First-principles data

ScHfN (P-6m2) was studied in PET-OMAD-S (machine-learned potential), where its atomic volume equals 15.1 Å³/atom.
Within AFQMC on cohesion (against r²SCAN), cubic Sr2OsH6 (Fm-3m, No. 225) is found to have an auxiliary-field quantum Monte Carlo correction to the cohesive energy of 0.02 eV per atom.
Within r2SCAN, rhombohedral V4Mo (R-3m, No. 166) is found to have an ε2 at 3 eV excluding the intraband (Drude) term of 23 and an ε2 at 5 eV excluding the intraband (Drude) term of 12.
Within PBEsol, Ti2In2N (R-3m) is found to have a lowest optical phonon frequency at Γ (imaginary shown as negative) of 54.96 1/cm.
Within r2SCAN, Ge substituting for Si (site 3 of 7) in MoSi7C8 (P3m1) (4.76% Ge) (remark: doubtful: the cells may differ in a second way, such as a distortion that only some of them made, so their differences needn't come from the stated change) is found to have a DOS near EF (about ±0.4 eV) of 0.112 states/eV per atom.
Within HSE06, a missing Nb atom (v_Nb) in monoclinic Mg2NbN3 (C2/c, No. 15) (remark: further charges may be stable) is found to have a (3+/+) CTL above the VBM of 0.96 eV, a (3+/+) CTL below the CBM of 1.35 eV, a (+/4-) CTL above the VBM of 1.64 eV and a (+/4-) CTL below the CBM of 0.67 eV.
monoclinic NaY(PO4)F (C2/m, No. 12) was studied in r2SCAN, where its electron Fröhlich coupling constant equals 3.01, its polaron binding energy for electrons equals 184 meV, its electron effective mass including polaronic renormalisation equals 0.98 mₑ, its Fröhlich polaron coupling constant for holes equals 10.4 and its effective longitudinal optical phonon frequency equals 58 meV.
triclinic IrSi3As2 (P1, No. 1) was studied in r2SCAN (remark: without LO-TO splitting), where its highest Γ-point phonon frequency equals 518 1/cm.
Within PBEsol, tetragonal In2Al3P5 (I-4m2, No. 119) is found to have a reciprocal of the direction-averaged inverse hole effective mass of 0.272 mₑ, a shear modulus (VRH average) of 39.41 GPa, a Hill Young's modulus EH of 101.3 GPa, a C11 of 140.3 GPa and a C12 of 36.01 GPa.
orthorhombic AgCrTiS4 (I2_12_12_1, No. 24) (300 K) was studied in r2SCAN, where its κL along a in a single 100 nm grain equals 2.0 W/m-K, its lattice contribution to the thermal conductivity along b within one grain of size 100 nm equals 1.8 W/m-K and its lattice contribution to the thermal conductivity along c within one grain of size 100 nm equals 1.3 W/m-K.
In experiments on KNO3 (Pnma), a = 6.431, b = 5.414, c = 9.166 Å (298 K, diffraction, on the paper's own axes). Within r²SCAN+rVV10, alpha-nitrate of potash (Pnma, No. 62) is found to have a lattice constant a of 6.051 angstrom, a b of 5.387 angstrom and a c of 9.135 angstrom.
Within r²SCAN with HSE06 band edges, a missing H atom (v_H) in hexagonal LaHPo (P-6m2, No. 187) is found to have a zero-phonon line for hole capture in charge state 0 of 1.61 eV, a dFC (hole capture, initial charge state 0) of 0.15 eV, an average phonon energy for hole capture in charge state 0 of 28 meV, a lower-bound Huang-Rhys factor for capture of a hole by the defect with charge 0 of 5.5, a classical hole capture barrier from the configuration coordinate diagram (initial charge 0) of 3.44 eV and an emission peak energy for radiative hole capture in charge state 0 of 1.46 eV.
Within r2SCAN, orthorhombic HfTi2NiIr2Al3 (Amm2, No. 38) (remark: metallic, and in good metals electrons carry most of the heat) is found to have a Pugh's ductility index (B/G) of 1.92, a vl of 5.63 km s⁻¹, a shear sound velocity of 3.13 km s⁻¹, a vm of 3.48 km s⁻¹, a ΘD of 418 K and a glass limit of κ_lat of 1.1 W/m-K.
orthorhombic BaCd3O4 (Cmmm, No. 65) was studied in PET-OMat-S (machine-learned potential), where its atomic volume equals 18.9 Å³/atom.
Within r2SCAN, tetragonal MnPdAl2 (P4/mmm, No. 123) is found to have a density of states at the Fermi level of 0.41 per eV per atom.
Within HSE06, MnV2Cl6 (C2/m) is found to have a size of the largest magnetic moment inside any manganese atomic sphere of 4.49 μB and a size of the largest magnetic moment inside any vanadium atomic sphere of 2.49 μB.
Within r²SCAN+U, Na6FeCl8 (Fm-3m) is found to have a convex hull distance ΔE_hull of 0.0 meV atom⁻¹ and a ρ_calc of 2.29 g/cm^3.
Within r2SCAN, orthorhombic La2Ni3Si6 (Cmmm, No. 65) is found to have an ε2 at 0.5 eV excluding the intraband (Drude) term of 33, an ε2 at 0.75 eV excluding the intraband (Drude) term of 34, an ε2 at 1 eV excluding the intraband (Drude) term of 33, an ε2 at 1.25 eV excluding the intraband (Drude) term of 24, an ε2 at 1.5 eV excluding the intraband (Drude) term of 18 and an ε2 at 2 eV excluding the intraband (Drude) term of 16.
HfNbMn4 (F-43m) was studied in r2SCAN, where its number of electrons in occupied 5d states per Hf atom equals 3.2, its occupied Hf 5d band center relative to the Fermi level equals -2.10 eV, its number of electrons in occupied 4d states per Nb atom equals 4.5, its occupied Nb 4d band center relative to the Fermi level equals -1.87 eV, its number of electrons in occupied 3d states per Mn atom equals 5.7 and its occupied Mn 3d band center relative to the Fermi level equals -2.89 eV.
Within HSE06, Sb-site O (O_Sb) in rhombohedral SrLaSbTe (R3m, No. 160) is found to have a (+/0) CTL above the VBM of 0.90 eV and a (+/0) CTL below the CBM of 0.01 eV.
Within r2SCAN, monoclinic Zr5TiN6 (C2/m, No. 12) is found to have a ρ_calc of 6.97 g/cm^3, a formation energy ΔEcp relative to the most competing phases of 44 meV atom⁻¹, a cohesive energy (E_coh) of 7.06 eV per atom and a N(EF) of 0.36 per eV per atom.
Within r²SCAN's bands fitted to HSE06's (with spin-orbit coupling), CsCu2Br3 (Cmcm) (temperature: 600, bands: hse06, doping: 21) is found to have an Eg used (HSE06+SOC, < 0 for band overlap) of 3.06 eV.
Within r2SCAN, TiNbP (Pnma) is found to have an electron–phonon coupling constant λ of 0.24, a relative contribution of the three lowest phonon branches to λ of 13 %, a superconducting critical temperature Tc of 0.00 K, an anisotropic superconducting transition temperature of 0.00 K, a renormalized Sommerfeld coefficient γ0(1 + λep) of 2.7 mJ/(K² mol of formula units) and a N_↑(EF) + N_↓(EF) of 0.31 per eV per atom.
Co2UN2 (P4mm) was studied in r2SCAN, where its formation energy per atom equals -0.76 eV per atom.
Within N12, Mg2CdHgSe4 (P3m1) (remark: doubtful) is found to have an average high-frequency dielectric constant of 7.794 and a n_avg (long-wavelength limit, mean over directions) of 2.792.
Cs2MnO4 (Pnma) was studied in r²SCAN+U, where its average spin moment ms per Mn site including the moments it induces equals 1 μB.
Within r2SCAN, orthorhombic Zr2Cr2CN3 (Imm2, No. 44) (collinear AFM, moments changing sign from one (001) plane to the next) is found to have a net spin moment of 0.00 μB per atom.
monoclinic Ti3V2O9 (C2/c, No. 15) was studied in r²SCAN+U, where its electric field gradient Vzz at V equals -7.13 ×10²¹ V/m², its vanadium electric field gradient (EFG) asymmetry parameter equals 0.43, its absolute value of eQV_zz/h at the vanadium nucleus equals 8.97 MHz and its highest V NQR frequency equals 1.89 MHz.
tetragonal Sr2Co3RuGe4 (P-4m2, No. 115) was studied in r2SCAN, where its number of electrons in occupied 4p states per Ge atom equals 3.2 and its occupied Ge 4p band center relative to the Fermi level equals -3.04 eV.
O-site N (N_O) in monoclinic palladium(II) selenate (PdSeO4) (C2/c, No. 15) (8f (0.02, 0.23, 0.08), at equilibrium with the competing phases the host would decompose into) was studied in r²SCAN with HSE06 band edges, where its defect formation energy at mid-gap equals 3.64 eV.
tetragonal RbLiWO4 (I-4, No. 82) was studied in PBEsol (remark: without LO-TO splitting), where its highest Γ-point phonon frequency equals 943 1/cm.
monoclinic C10H18CuN2O8 (P2_1/c, No. 14) was studied in r²SCAN+rVV10, where its closest H–O contact distance equals 0.99 angstrom, its closest H–C contact distance equals 1.09 angstrom, its closest C–O contact distance equals 1.24 angstrom, its closest N–C contact distance equals 1.34 angstrom and its closest Cu–O contact distance equals 1.97 angstrom.